First-principles data

PBEsol run on beta-BaCu2S2 finished: wavenumber of the lowest-lying optical phonon at the Brillouin zone centre (negative if imaginary) = 77.12 cm^-1, average lattice thermal conductivity at 300 K = 1.852 W/mK, κ_lat ⊥ c at 300 K = 1.984 W/mK, lattice thermal conductivity κ_L along c at 300 K = 1.589 W/mK, mean phonon thermal conductivity κ_ph at 300 K, excluding phonon-isotope scattering = 1.858 W/mK [experimental value: thermal conductivity 0.86 W/(m K) (polycrystal, 295 K, laser flash)]
HSE06 run on stannite-type copper zinc tin selenide, (001) biaxial strain, ε = +4.5% finished: computed band gap = 0.18 eV [experimental value: unstrained Cu2ZnSnSe4 (kesterite, I-4): band gap 1.0 eV (approximate value)]
r2SCAN+D4 run on Ga2Se5 (I4/m) finished: atomic volume = 24.5 Å^3/atom
r2SCAN+U run on iron sesquioxide (P1, triclinic) finished: D_calc = 4.82 g/cm3, E_hull (compound itself excluded from the hull) = 102 meV per atom [experimental value: Fe2O3 (hexagonal, R-3c): density 5.25 g/cm³ (298 K)]